DFT results

Formula; Space group; Case; Theory; Remark; Static dielectric constant; lab value
Ba2Ag2SeTeF2; P4mm; -; r2SCAN+D3(BJ)-ATM; -; 13.2; -
MgNb2O6; Pbcn; -; r2SCAN+D4; -; 21.4; static permittivity = 21 (ceramic, 298 K)
YTiNO2; I212121; -; r2SCAN; -; 124.6; -
Cs4Fe2S5; P-1; -; r2SCAN+rVV10 and HSE06; -; 8.2; -
Na3AlP2; Ibam; -; r2SCAN; -; 14.9; -
BN (boron nitride); F-43m; -; r2SCAN+D4; -; 6.9; static permittivity = 7.1 (zincblende)
ordered inverse spinel Mg2MnO4; -; -; r2SCAN+U and HSE06; -; 9.3; -
Mg4MnTe4Se; I-4; -; r2SCAN+rVV10 and HSE06; -; 7.3; -
In3GaTeS3; Pm; -; r2SCAN; -; 16.1; -
CsLaZnTe3; Cmcm; -; r2SCAN+rVV10; -; 11.1; -
BaPbBO3Br; P3; +1.2% isotropic strain within the (0001) plane; r2SCAN; -; 8.8; -
NiSi3P4; I-42m; -; r2SCAN; -; 18.7; -
rocksalt-derived Mg2NbN3; C2/m; -; r2SCAN+D3(BJ)-ATM; -; 122.0; -
LiAgPb2I6; R3; under 2 GPa; r2SCAN; -; 16.0; -
Ba2YScS5; Cmc21; -; r2SCAN and r2SCAN+rVV10; -; 14.5; -
hexahydroborite (Ca[B(OH)4]2·2H2O); -; -; r2SCAN and r2SCAN+rVV10; -; 5.0; -
Ga2Al2PAs3; Fmm2; +1.5% biaxial strain in the (001) plane; PBEsol; doubtful; 13.3; -
Sn2TeS3; C2/m; -; r2SCAN and r2SCAN+rVV10; -; 16.0; -
BaAl2As2; P2_1/c; -; r2SCAN and r2SCAN+rVV10; -; 17.2; -
Cu2MnO5; P-1; -; r2SCAN+U and HSE06; -; 12.8; -
ThTi3O8; P2/c; -; HSE06; -; 41.5; -
SrHfO3 (strontium hafnate); R-3; -1% isotropic strain within the (0001) plane; PBEsol; -; 12.8; unstrained SrHfO3 (Pnma): static permittivity = 31 (ceramic, at 1 MHz)
MgBeO2; Cm; -; PBEsol; -; 9.3; -
Li2B4O7 (lithium tetraborate); I4_1cd; -; r2SCAN; -; 6.1; static permittivity = 8.2 (single crystal, surface-wave substrate)
low-temperature monoclinic barium bismuthate; P2_1/c; -; r2SCAN; -; 34.4; BaBiO3 (C2/m): static permittivity = 30.4
cubic BaZrO3; Pm-3m; +2% uniaxial strain along [001]; PBEsol; -; 158.6; unstrained BaZrO3 (cubic perovskite, Pm-3m): static permittivity = 36 (ceramic, 300 K, dielectric spectroscopy)
CsAgBr2; R-3m; same cell size and shape as RbAgBr2; PBEsol; -; 7.7; -
KInW2O8 (potassium indium tungstate); P-3m1; -; PBEsol; -; 6.9; -
Sr2FeTaO6; P2_1/c; -; r2SCAN+U and HSE06; -; 37.9; -
brownmillerite Sr2In2O5; -; +1.6% [100] uniaxial strain; PBEsol; doubtful; 14.4; -
InAlS2; Pnma; -; PBEsol; doubtful; 21.7; -
ScSbS3; P2_1/m; -; r2SCAN and r2SCAN+rVV10; -; 18.5; -